{"formula": "monoclinic Pt2PdIn", "sg": "P21/m", "xc": "r2SCAN", "ρλ along the worst axis [×10⁻¹⁶ Ω m²]": 15.6}
{"formula": "MnPt3", "sg": "I4/mmm", "xc": "r²SCAN + SOC", "magnetic anisotropy constant K [MJ/m³]": 6.51, "magnetic anisotropy ΔE [meV per magnetic atom]": 2.4}
{"formula": "monoclinic MnP4", "sg": "Cc", "case": "C substitutional on P (C_P), Wyck. 4a, frac. coords. 0.29 0.06 0.52, most defect-favoring growth limit", "xc": "r²SCAN with HSE06 band edges", "formation energy in the 0 charge state with the Fermi level at the valence band maximum [eV]": 1.58, "formation energy in the -1 charge state with the Fermi level at the valence band maximum [eV]": 2.61}
{"formula": "orthorhombic NdIr2B2", "sg": "Fddd", "xc": "r2SCAN", "elastic stiffness constant C11 [GPa]": 238, "elastic stiffness constant C12 [GPa]": 160, "elastic stiffness constant C13 [GPa]": 205, "elastic stiffness constant C22 [GPa]": 343, "elastic stiffness constant C23 [GPa]": 135, "elastic stiffness constant C33 [GPa]": 262}
{"formula": "cubic Y4PdGa12", "sg": "Im-3m", "case": "neutral Ga-on-Y antisite defect (Ga_Y), 34-atom simulation cell, with respect to the elemental phases", "xc": "SevenNet-l3i5 (machine-learned potential)", "ΔEf [eV]": 2.74}
{"formula": "Tl2HgCd3Te5", "sg": "Pm", "xc": "r²SCAN+rVV10", "compression modulus [GPa]": 36}
{"formula": "LiYbPd2Sn4", "sg": "Amm2", "xc": "r2SCAN", "EFG tensor eigenvalue Vzz for Li [×10²¹ V/m²]": -0.08, "electric field gradient asymmetry η at the lithium nucleus": 0.24, "magnitude of e²qQ/h at the Li site [MHz]": 0.073, "frequency of the uppermost Li NQR line [MHz]": 0.037}
{"formula": "orthorhombic PtNi5", "sg": "Cmmm", "case": "in the CoNi5 lattice", "xc": "r2SCAN", "magnetization M [Bohr magnetons per atom]": 0.67}
{"formula": "Al2SSe2", "sg": "I41md", "case": "at 1 GPa", "xc": "HSE06", "cell length a [Å]": 6.915, "lattice constant c [Å]": 11.08, "mass per unit volume [g cm⁻³]": 3.057, "⟨dNN⟩ [Å]": 2.279, "minimum distance from S to its nearest neighbors [Å]": 2.200, "longest S–X distance (X = first-shell neighbor) [Å]": 2.200}
{"formula": "monoclinic Ca2MnAl2Si3O12(OH)", "sg": "P21/m", "case": "(100) surface, terminated by Ca over O, O and O", "xc": "r²SCAN+U", "on-site magnetic moment μ of the outermost Mn atoms [μB]": 3.31}
{"formula": "K2PtBr4", "sg": "P4/mmm", "xc": "r²SCAN and r²SCAN+rVV10", "static εr": 5.0, "experiment": "static permittivity 7.06 (in the basal plane, far-infrared reflectance)"}
{"formula": "tetragonal Ti6Ga2C", "sg": "P4/mmm", "xc": "r2SCAN", "V/N [Å³ per atom]": 15.2}
{"formula": "K2Ni2Se5", "sg": "C2/c", "xc": "r²SCAN+rVV10", "magnetization M [Bohr magnetons per atom]": 0.00}
{"formula": "o-TbMnO3", "xc": "r²SCAN+U", "valence-band effective DOS at 300 K [per cm³]": 1.1e+20, "valence-band separation Ev1 − Ev2 within the VBM spin channel [eV]": 0.54, "E_VBM − E_VBM(opposite spin) [eV]": 1.71}
{"formula": "tetragonal LaMn2AlGaSi", "sg": "P4mm", "xc": "PBEsol", "frequency of the lowest Γ-point optical mode (negative values denote imaginary frequencies) [cm^-1]": 75.54}
{"formula": "rhombohedral Cs2Cu3MnF12", "sg": "R-3m", "xc": "r²SCAN+U", "E above hull [meV/atom]": 0.0, "mass per unit volume [g cm⁻³]": 4.39}
{"formula": "Sc4HfTiIn6", "sg": "I4/mmm", "xc": "N12", "remark": "doubtful", "mixing energy relative to Sc2HfIn3 and Sc2TiIn3 in the P4/mmm structure [meV/atom]": 2.759}
{"formula": "C5H13O3P", "sg": "P21/c", "case": "at 1 GPa", "xc": "rVV10", "remark": "doubtful: the cell isn't fully relaxed", "conduction-band effective mass [m₀]": 0.65}
{"formula": "Rb2O(111) on Sr2PdO3(001)", "xc": "r²SCAN+rVV10 with HSE06 band edges", "valence band offset ΔEv (positive if lower in Sr2PdO3) [eV]": 0.81, "conduction band offset ΔEc (positive if lower in Sr2PdO3) [eV]": 1.53}
{"formula": "cubic HfAuAl", "sg": "F-43m", "xc": "r2SCAN", "remark": "signs depend on the cell's orientation", "piezoelectric stress constant (e14) [C/m2]": 0.68}
{"formula": "AlSiO3(OH)", "sg": "P21/c", "xc": "r2SCAN", "static εr": 9.5}
{"formula": "Ti4N3", "sg": "Cmmm", "xc": "r2SCAN", "unscreened free-electron (Drude) plasma energy [eV]": 4.05, "smallest eigenvalue of the unscreened plasma frequency tensor [eV]": 3.54, "energy of the lowest plasmon mode [eV]": 12.36, "Q_LSP (−ε′/ε″) at 633 nm": 0.24, "solar absorptance αs (opaque) [%]": 40, "daylight transmittance of a 10 nm film [%]": 22}
{"formula": "orthorhombic In12Ga4Ir2O15", "sg": "Pnn2", "xc": "r2SCAN", "E(VB) − E(VB−1) [eV]": 0.00}
{"formula": "orthorhombic PaSc2Co2", "sg": "Immm", "xc": "r2SCAN", "calculated band gap Eg [eV]": 0.00}
{"formula": "tetragonal YAg2", "sg": "I4/mmm", "xc": "vdW-DF3-opt2", "cell length a [Å]": 3.707, "lattice constant c [Å]": 9.160, "experiment": "a = 3.701, c = 9.201 Å (MoSi2 type)"}
{"formula": "amorphous Al0.5La0.5O1.29N0.14 on GaN", "xc": "dielectric-dependent PBE0", "remark": "a learned potential made the glass", "calculated gate dielectric bandgap [eV]": 5.16}
{"formula": "triclinic TiVO4", "sg": "P1", "xc": "r²SCAN+U", "valence-band effective DOS at 300 K [per cm³]": 3.3e+20, "valence-band separation Ev1 − Ev2 within the VBM spin channel [eV]": 0.04, "E_VBM − E_VBM(opposite spin) [eV]": 1.46}
{"formula": "BaSn2O2(OH)2", "sg": "P21/m", "case": "O vacancy, site 4f at 0.15 0.5 0.72", "xc": "HSE06", "remark": "further charges may be stable", "transition level ε(1+/2+) measured from the VBM [eV]": 0.63, "transition level ε(1+/2+) measured down from the CBM [eV]": 2.03, "transition level ε(0/1+) measured from the VBM [eV]": 1.18, "transition level ε(0/1+) measured down from the CBM [eV]": 1.47}
{"formula": "Ca3Al3NbSi2O14", "sg": "P321", "xc": "r²SCAN+U, at the ground state's structure", "estimated energy separation from the Ce³⁺ 5d state to the conduction band minimum [eV]": 0.09}
{"formula": "trigonal Li3LaBi2", "sg": "P-3m1", "case": "absolute temperature 600 K", "xc": "r2SCAN", "intragrain lattice thermal conductivity along a for a grain size of 100 nm [W/mK]": 1.4, "lattice thermal conductivity along the b axis within a single 100 nm grain [W/mK]": 1.4, "lattice thermal conductivity κL of an individual 100 nm crystallite along the c axis [W/mK]": 0.94}
{"formula": "MgAl", "sg": "P4/mmm", "xc": "r2SCAN", "Al 3p PDOS per atom integrated over occupied states": 2.8, "centre of gravity of the occupied Al 3p states with respect to the Fermi energy [eV]": -3.12}
{"formula": "La in contact with BP(110)", "xc": "r²SCAN with HSE06 band edges", "remark": "this method failed a lab check: a barrier's change between two contacts on one III–V crystal; this method failed a lab check: a barrier's change between two nitrides or other such compounds on Si or Ge", "n-type SBH [eV]": 1.24, "p-type SBH [eV]": 0.705}